DFT results

Task: estimate the r²SCANh result for BiRuF6 (space group R-3) (remark: doubtful).
Answer: theoretical largest spacing between adjacent energy levels near the Fermi level 1.903 eV

Task: estimate the MVS result for tin substituting for gallium (site 1 of 2) in rhombohedral Sc3GaO6 (space group R-3) (1 in every 4 substituted).
Answer: theoretical largest spacing between adjacent energy levels near the Fermi level 5.309 eV and theoretical energy gap between occupied and unoccupied states 0.000 eV

Task: estimate the LDA result for selenium substituting for silicon in beta-Lu2Si2O7 (1 in every 6 substituted).
Answer: theoretical largest spacing between adjacent energy levels near the Fermi level 3.873 eV and theoretical energy gap between occupied and unoccupied states 3.873 eV
Experimentally, undoped Lu2Si2O7 (C2/m) has an optical gap of 7.15 eV (10 K, exciton peak in synchrotron VUV luminescence excitation).

Q: What does vdW-DF2 give for hexagonal Mg3BN3?
A: The theoretical largest spacing between adjacent energy levels near the Fermi level is 1.450 eV and the theoretical energy gap between occupied and unoccupied states is 1.450 eV.

Task: estimate the optPBE-vdW result for tin substituting for zirconium (site 1 of 2) in monoclinic BaSr3Zr4O12 (space group Pm) (1 in every 8 substituted).
Answer: theoretical largest spacing between adjacent energy levels near the Fermi level 3.821 eV and theoretical energy gap between occupied and unoccupied states 3.821 eV

Q: What does HSE06 give for Se substituting for N (site 2 of 2) in AuAgC4N4 (space group P2/c) (1 in 16) (remark: doubtful)?
A: The theoretical largest spacing between adjacent energy levels near the Fermi level is 1.286 eV.

Task: estimate the r²SCAN+rVV10 result for gallium substituting for tantalum in M-type YTaO4 (1 in every 4 substituted).
Answer: theoretical largest spacing between adjacent energy levels near the Fermi level 3.936 eV and theoretical energy gap between occupied and unoccupied states 0.651 eV
As measured, undoped YTaO4 (C2/c) has a band gap of 5.0 eV (transmittance).

Q: What does r²SCAN+D3(BJ) give for a neutral vacancy on the oxygen sublattice (next to 2 Zr) in trigonal Ba3Zr2TiO9 (space group P-3m1) (30 atoms/cell) (remark: doubtful: the moment doesn't fit the electron count, so bands are partly filled on this k-mesh)?
A: The theoretical largest spacing between adjacent energy levels near the Fermi level is 1.722 eV and the theoretical energy gap between occupied and unoccupied states is 0.000 eV.

Task: estimate the r²SCAN+D3(BJ) result for a neutral vacancy on the aluminum sublattice (site 1 of 2) in monoclinic Ga2AlP3 (space group Cm) (36 atoms/cell) (remark: doubtful: the moment doesn't fit the electron count, so bands are partly filled on this k-mesh).
Answer: theoretical largest spacing between adjacent energy levels near the Fermi level 1.442 eV and theoretical energy gap between occupied and unoccupied states 0.000 eV

Task: estimate the LDA result for a neutral vacancy on the zinc sublattice (site 3 of 3) in monoclinic MgCd2Zn3Te6 (space group Cm) (36 atoms/cell).
Answer: theoretical largest spacing between adjacent energy levels near the Fermi level 1.032 eV and theoretical energy gap between occupied and unoccupied states 0.000 eV

Task: estimate the HSE06 result for a neutral W-on-Y antisite in LiYW2O8 (space group P2/c) (48-atom cell).
Answer: theoretical largest spacing between adjacent energy levels near the Fermi level 2.971 eV, theoretical energy gap between occupied and unoccupied states 1.603 eV and total spin magnetic moment of the cell 3 Bohr magnetons

Task: estimate the HSE06 result for germanium substituting for aluminum (site 5 of 8) in monoclinic Al8As7Sb (space group Cm) (1 in every 16 substituted).
Answer: theoretical largest spacing between adjacent energy levels near the Fermi level 1.033 eV and theoretical energy gap between occupied and unoccupied states 0.000 eV

Q: What does r2SCAN give for arsenic substituting for sulfur (next to 2 Cu and 2 Zr) in a sheet of Cu2ZrS3 (1 in every 18 substituted)?
A: The theoretical largest spacing between adjacent energy levels near the Fermi level is 0.932 eV and the theoretical energy gap between occupied and unoccupied states is 0.000 eV.

Task: estimate the DD-RSH-CAM+SOC result for monoclinic Ge7S2Te5 (space group Cm).
Answer: theoretical largest spacing between adjacent energy levels near the Fermi level 0.598 eV and theoretical energy gap between occupied and unoccupied states 0.598 eV

Q: What does HSE06 give for mercury substituting for aluminum (site 1 of 3) in hexagonal ScAl2N3 (space group P-6m2) (1 in every 12 substituted)?
A: The theoretical largest spacing between adjacent energy levels near the Fermi level is 1.863 eV, the theoretical energy gap between occupied and unoccupied states is 1.046 eV, the total spin magnetic moment of the cell is 1 Bohr magnetons and the maximum site-projected spin moment is 0.197 Bohr magnetons.

Task: estimate the r2SCAN result for tin substituting for niobium in lithium niobite (LiNbO2) (1 in every 8 substituted) (remark: doubtful: the moment doesn't fit the electron count, so bands are partly filled on this k-mesh).
Answer: theoretical largest spacing between adjacent energy levels near the Fermi level 1.139 eV and theoretical energy gap between occupied and unoccupied states 0.000 eV